When a Mg self-interstitial in ordered Mg0.5Zn0.5S (P-4m2) (in the growth that favours it most) is calculated with r2SCAN with HSE06 band edges, the formation energy (charge +2, Fermi level at VBM) is -2.28 eV and the formation energy (charge 0, Fermi level at VBM) is 3.90 eV. When Mn substituting for Sn in α-PbO2-type SnO2 (Pbcn) (12.5% Mn) is calculated with DFT-LDA, the total magnetic moment per cell is 3 μ_B and the largest atomic spin magnetic moment is 2.863 μ_B. When Rb2RhBr2F4 (I4/mmm) is calculated with HSE06 hybrid DFT, the highest Rh on-site moment magnitude within atom-centered spheres is 0.65 μ_B. We ran r2SCAN meta-GGA on Fe2CoZnN (P4/mmm) and found that its electric field gradient Vzz at Fe is -8.44 ×10²¹ V/m², its Fe quadrupolar asymmetry parameter ηQ is 0.13, its electric field gradient Vzz at Co is -5.59 ×10²¹ V/m², its Co quadrupolar asymmetry parameter ηQ is 0.00, its Co quadrupolar coupling constant CQ (absolute value) is 56.8 MHz and its maximum cobalt nuclear quadrupole resonance (NQR) frequency is 12.2 MHz. When S substituting for As in Li4SrAs2 (R-3m) (1 in 14) is calculated with optB88-vdW, the calculated maximum gap around the Fermi energy is 0.966 eV and the calculated E_LUMO − E_HOMO is 0.000 eV. When RuHCl6 (C2/m) is calculated with HSE06 hybrid DFT, the calculated smallest direct gap is 1.59 eV. We ran r2SCAN with spin–orbit coupling on p-type transport in CaBi4O9 (P2/c) (remark: The undoped crystal's own electrons and holes change the coefficient by 10 μV/K or more up to 10¹⁸ per cm³ at 900 K, and the second set's often at heavier doping and lower temperature too. Those values hang on the gap, and on giving electrons and holes the same relaxation time. r2SCAN usually makes a gap too narrow. HSE06 gives these bands a gap of 2.13 eV) and found that its thermopower S with 1e+18 carriers/cm³ at 900 K is 753 μV/K, its thermopower S with 1e+19 carriers/cm³ at 900 K is 579 μV/K, its thermopower S with 1e+20 carriers/cm³ at 900 K is 381 μV/K and its thermopower S with 1e+21 carriers/cm³ at 900 K is 186 μV/K. We ran r2SCAN+U on Ba2CaCuFe2F14 (C2/c) and found that its hole effective mass along b is 18 m_e. We ran HSE12s on TiCrP (P-62m) and found that its mean atomic volume is 12.3 Å³/atom. Experiment gives TiCrP (P-62m) a volume of 12.96 Å³/atom (diffraction). When In2SnS4 (Cmcm) is calculated with r2SCAN meta-GGA, the calculated Eg^dir (with SOC) is 1.08 eV. We ran r2SCAN with HSE06 band edges on a La-on-Sr substitution in SrSiO3 (P-1) (site 2i at 0.24 0.25 1.0) (remark: further charges may be stable) and found that its N_unpaired (q = +1) is 0.00 and its N_unpaired (q = 0) is 1. We ran DD-RSH-CAM on KTl2TaO4 (Cm) (-0.5% biaxial strain in the (001) plane) and found that its calculated minimum direct band gap is 4.974 eV. When Zr2O(PO4)2 (Cmce) (at 300 K) is calculated with r2SCAN meta-GGA, the lattice contribution to the thermal conductivity parallel to a is 6.4 W/(m K), the b-axis lattice thermal conductivity is 5.1 W/(m K) and the lattice thermal conductivity κl in the c direction is 5.2 W/(m K). In the lab, it shows a thermal conductivity of 4.01 W/(m K) (β, ceramic, 298 K, about 96% dense). When amorphous zirconium-titanium-aluminum alloy (63 at.% Zr, 24 at.% Ti and 13 at.% Al) is calculated with r2SCAN meta-GGA (remark: a learned potential made the glass), the mass density (ρ) is 5.761 g/cc, the average coordination number is 12.192, the average bond distance is 3.091 Å and the ΔE_form is -0.008 eV atom⁻¹. When tetragonal YOCl (P4/nmm) (at 600 K) is calculated with r2SCAN meta-GGA, the median phonon group velocity (heat-carrying modes, minimum-κ direction) is 1.8 km s⁻¹ and the median lifetime of phonons carrying heat along the worst-conducting direction is 1.0 ps. We ran r2SCAN meta-GGA on CrAg3Au12 (P4/mmm) and found that its N(EF) with SOC is 0.31 per eV per atom. We ran LAK on Zr2PdZn3In2 (P-4m2) (remark: doubtful: it includes the strain energy of another functional's geometry) and found that its formation energy from the elements is -0.21 eV atom⁻¹. We ran r2SCAN meta-GGA on Ti3CoIr2GaAl2 (Amm2) and found that its electric field gradient Vzz at Co is 7.26 ×10²¹ V/m², its Co quadrupolar asymmetry parameter ηQ is 0.27, its Co quadrupolar coupling constant CQ (absolute value) is 73.8 MHz, its maximum cobalt nuclear quadrupole resonance (NQR) frequency is 15.7 MHz, its electric field gradient Vzz at Ga is 5.50 ×10²¹ V/m² and its Ga quadrupolar asymmetry parameter ηQ is 0.12. When GaAlS3 (I4_1/amd) (no spin) is calculated with r2SCAN+rVV10, the mean atomic volume is 18.9 Å³/atom. When Cs3As2Cl9 (P-3m1) is calculated with r2SCAN+rVV10 and r2SCAN, the αh is 4.98, the hole polaron binding energy is 149 meV and the effective LO phonon energy ħω_LO is 28 meV. When BaBiCuSe3 (P2_1/m) is calculated with r2SCAN+rVV10, the Ba RMS displacement per axis at 298 K is 0.108 Å, the Bi RMS displacement per axis at 298 K is 0.109 Å, the Cu RMS displacement per axis at 298 K is 0.147 Å and the Se RMS displacement per axis at 298 K is 0.106 Å. We ran r2SCAN+rVV10 on Ba8IrPt3 (R-3m) and found that its spectral position of the reflectivity minimum is 460 nm and its reflectance R(λ_dip) is 25 %. When CuCN2 (P6_3/mmc) is calculated with DFT (PBEsol) (remark: without LO-TO splitting), the highest-frequency Γ mode without LO–TO splitting is 1943 cm^-1. When HfS2 (P2_1/m) is calculated with r2SCAN shifted to the HSE06 gap, the n∞ is 2.89, the clamped-ion dielectric permittivity ε(∞) is 8.38, the 589 nm refractive index is 3.23, the double refraction at long wavelengths is 0.210, the Δn(589 nm) is 0.347 and the photon energy at which the direct absorption coefficient reaches 1 μm⁻¹ is 2.44 eV. Experimentally, HfS2 (P-3m1) has a refractive index of 2.49 and an electronic permittivity of 6.2 (in the basal plane). We ran r2SCAN meta-GGA on Sr2CeHfO6 (P2_1/c) and found that its NN Hf–O separation is 2.09 Å, its NN Ce–O separation is 2.25 Å and its NN Sr–O separation is 2.51 Å. When the (010) surface of Cd2P3I (C2/c) (9.3 Å film) is calculated with optB86b-vdW, the surface electron affinity (EA) is 4.46 eV. We ran DFT (PBEsol) on Mn2B5 (C2/m) and found that its net spin moment is 0.00 μ_B/atom. When SrAl2Se4 (Cccm) (at 600 K) is calculated with r2SCAN+rVV10, the intragranular κ_lat along the a axis (grain size 100 nm) is 1.8 W/(m K), the intragrain lattice thermal conductivity along b for a grain size of 100 nm is 0.87 W/(m K) and the intragranular κ_lat along the c axis (grain size 100 nm) is 0.75 W/(m K). We ran GFN1-xTB (tight binding) on 2H-WSe2 (P63/mmc) (+2.25% biaxial strain in the (0001) plane, other dimensions held) and found that its lowest zone-centre optic mode frequency (negative when imaginary) is 20.08 cm^-1. When MgHfPd2Bi2 (I-42d) is calculated with HSE06 with spin–orbit coupling, the σ/τ at zero doping and T = 300 K is 1.8 ×10¹⁸ per Ω m s, the σ/τ at zero doping and T = 600 K is 3.9 ×10¹⁸ per Ω m s and the σ/τ at zero doping and T = 900 K is 6.9 ×10¹⁸ per Ω m s. We ran r2SCAN meta-GGA on Ga8SbAs7 (F-43m) and found that its high-frequency dielectric constant ε∞ (r2SCAN) is 12.45. When amorphous germanium-antimony-tellurium-selenium (23 at.% Ge, 18 at.% Sb, 18 at.% Te and 41 at.% Se) is calculated with r2SCAN+rVV10 (remark: a learned potential made the glass), the mass density (ρ) is 5.07 g/cc.